DFT results

HfRuIrGa [F-43m] / DFT-r2SCAN / Hf root mean square displacement (1D RMSD) at 0 K: 0.027 Å / Ru root mean square displacement (1D RMSD) at 0 K: 0.031 Å / Ir root mean square displacement (1D RMSD) at 0 K: 0.027 Å / Ga root mean square displacement (1D RMSD) at 0 K: 0.039 Å
AgFeO2 [C2/c], evaluated at temperature T = 300 K / r2SCAN+U / frequency at which the normalised accumulated lattice thermal conductivity for 100 nm crystallites reaches 50%: 112 cm⁻¹ / frequency at which the normalised accumulated lattice thermal conductivity for 100 nm crystallites reaches 90%: 260 cm⁻¹
Ir4Sb4SeS3 [R3] / PET-OMAD-S (machine-learned potential) / G_Hill: 85.91 GPa / VRH-averaged elastic modulus E: 215.0 GPa / maximum zone-centre phonon frequency ω_max of the modelled cell: 348.1 cm⁻¹ / mixing enthalpy with respect to P213 IrSbSe and P213 IrSbS: 7.907 meV atom⁻¹ / Poisson's ratio (Voigt–Reuss–Hill average): 0.252 / polycrystalline P-wave velocity: 4.932 km s⁻¹
Y4GeCBi [Cmcm] / DFT-r2SCAN / zz component of the Ge electric-field-gradient tensor in its principal axis system: -5.62 ×10²¹ V/m² / Ge-site field-gradient asymmetry parameter: 0.03 / unsigned quadrupole coupling constant (QCC) of Ge: 26.6 MHz / highest nuclear quadrupole resonance frequency of germanium: 4.44 MHz / zz component of the C electric-field-gradient tensor in its principal axis system: 0.87 ×10²¹ V/m² / C-site field-gradient asymmetry parameter: 0.03
Ba2NiO4 [I4/mmm] / DFT-r2SCAN / ρ: 6.48 g/cm^3 / energy relative to competing phases: 100 meV atom⁻¹ / energy of cohesion: 4.96 eV per atom / DOS at E_F: 0.65 per eV per atom
LaTiNbO6 [Pna2_1] / DFT-r2SCAN / energy above the convex hull: 0.0 meV atom⁻¹ / energy of cohesion: 6.96 eV per atom / ρ: 5.50 g/cm^3
Sn2GeSTe2 [P3m1] / DFT-r2SCAN / lowest zone-center optical phonon frequency (negative if imaginary): 44.64 cm⁻¹
Sc5AuSb2 [Pbam] / DFT-r2SCAN / mean Bader effective charge Q_B of Sc: 1.40 e / mean Bader effective charge Q_B of Au: -2.69 e / mean Bader effective charge Q_B of Sb: -2.15 e
In3NpCl7 [Cm] / r2SCAN+U / mean Bader effective charge Q_B of In: 0.82 e / mean Bader effective charge Q_B of Np: 2.36 e / mean Bader effective charge Q_B of Cl: -0.69 e
TlHfS2F [P2_1/m], (0 1 0)-oriented surface, slab thickness = 12.7 Å / DFT-r2SCAN / surface electron affinity (EA): 4.2 eV
Ag3CuF7 [Cm] / DFT-HSE06 / calculated bandgap energy: 0.1 eV
La3ZnO [Imma] / r2SCAN+rVV10 / ⟨V_Bader⟩(La): 26.3 Å³ / ⟨V_Bader⟩(Zn): 33.1 Å³ / ⟨V_Bader⟩(O): 12.2 Å³
CaV2Al4 [I4/mmm] / DFT-r2SCAN / NN V–V separation: 2.65 Å / NN Al–Al separation: 2.70 Å / minimum calcium–aluminum bond distance d_min: 2.90 Å
In3Al2P4Sb [Imm2], uniaxial strain ε = -1.6% along [100] / DFT-HSE06 / calculated minimum direct energy gap: 1.214 eV / energy difference ΔE with respect to the unstrained lattice: 2.084 meV atom⁻¹ / uniaxial stress (+ tensile, − compressive): -1.671 GPa
Cu2CoSiSe2Te2 [C2] / PBEsol+DMFT (remark: not the ground state) / largest persistent d-electron local moment in the paramagnet: 1.928 μ_B / instantaneous d-shell moment (maximum over sites): 2.046 μ_B
SrLaMnTiO6 [Pc] / DFT-HSE06 / maximum absolute local magnetic moment on Mn (atomic-sphere integration): 3.27 μ_B
rocksalt SrTe [Fm-3m] / DFT-HSE06 / calculated bandgap energy: 2.4 eV [experiment: smallest direct gap = 3.6 eV (optical spectroscopy)]
RuRh2Pt [I4/mmm] / r2SCAN+SOC / electronic density of states near the Fermi level (within about 0.2 eV): 1.070 states/eV per atom / average v_F: 4.505 10⁵ m/s
Ga3Al2PAs4 [R3m], uniaxial strain ε = -1.6% along [11-20] / DFT-r2SCAN / mean atomic volume: 22 Å^3/atom
Ni2Pt3Zn4 [C2/m] / DFT-r2SCAN / C46: -3.8 GPa
Si(110) with a Bi overlayer / DFT-r2SCAN / energy per unit interface area: 0.64 J/m2
K2Pb2Ge2O7 [P-3] / DFT-r2SCAN / m_h (∥ ab): 6.8 m₀ / hole mass parallel to the c-axis: 1.7 m₀
Sr3As2 [Pnma] / r2SCAN+rVV10 / ΔE(VB1–VB2): 0.00 eV
Zn4S2SeTe [I-42m] / SevenNet-l3i5 (machine-learned potential) / heat of formation: -0.7 eV per atom